- ordered HfPtCuIn0.5Al0.5 (P-4m2): r²SCAN E_form -0.71 eV per atom
- AuSnSb2 (Cmmm): PBEsol+D3 (remark: doubtful: it includes the strain energy of another functional's geometry) E_form -0.04 eV per atom
- YAu2 (I4/mmm): r2SCAN+D4 E_form -0.92 eV per atom; vs observed: formation enthalpy -253.8 kJ/mol (high-temperature direct synthesis calorimetry)
- Hf5CN4 (I4/mmm): LDA (remark: doubtful: it includes the strain energy of another functional's geometry) E_form -2.16 eV per atom
- CuZn2AlTe4 (I-42m): r2SCAN+rVV10 E_form -0.47 eV per atom
- MgZrAuPd (F-43m): r2SCAN+SOC E_form -0.69 eV per atom
- NdScO3 (Pnma): r2SCAN+D3 E_form -3.84 eV per atom
- MgBeS2 (I-42d): r2SCANh E_form -1.41 eV per atom
- ordered Ta1.5Nb1.5Rh (R32): r²SCAN E_form -0.34 eV per atom
- MnPdGe2 (Pmn21): r²SCAN E_form -0.26 eV per atom
- Th3S3H3IBr2 (Cm): rVV10 E_form -1.63 eV per atom
- SrAlSn (P-6m2): SCAN E_form -0.48 eV per atom
- TbSF (P4/nmm): r²SCAN E_form -3.38 eV per atom
- CsNa2YCl6 (R3): LDA E_form -2.25 eV per atom
- Sr2MgSb2 (Cmc21): HSE E_form -1.07 eV per atom
- MgNiAl6V8O32 (R3): r2SCAN+rVV10 E_form -2.60 eV per atom
- SrAlSnH (P3m1): HSE E_form -0.51 eV per atom
- Nb6V2W (P-1): r²SCAN E_form 0.02 eV per atom
- Ti2CuAl (Amm2): BLYP (remark: doubtful: it includes the strain energy of another functional's geometry) E_form -0.20 eV per atom
- CuAl2Sn2As5 (C2): r2SCANh E_form -0.32 eV per atom
- Pb2GeO4 (I4/mmm): r²SCAN E_form -1.44 eV per atom
- Na2Mn3Cl8 (R-3m): r2SCAN+U E_form -1.78 eV per atom
- NpBe2Si2 (P4/nmm): r²SCAN E_form -0.34 eV per atom
- V2WO8 (Cm): LAK (remark: doubtful: it includes the strain energy of another functional's geometry) E_form -2.49 eV per atom
- CsK2Au7 (Amm2): r²SCAN E_form -0.31 eV per atom
- ZrRu5Ga4 (P4/mmm): r²SCAN E_form -0.40 eV per atom
- Cs2NaTaTe4 (I-42m): TM E_form -0.76 eV per atom
- Rh2Co3 (Fmmm): GGA-PBEsol E_form 0.26 eV per atom
- VMnRuSi (F-43m): r²SCAN E_form -0.54 eV per atom
- Al2SnTe (I-42d): HSE E_form -0.18 eV per atom
- LaNpN3 (Pnma): r²SCAN E_form -1.56 eV per atom
- Ba3Pa2PuN6 (C2/m): r²SCAN E_form -1.43 eV per atom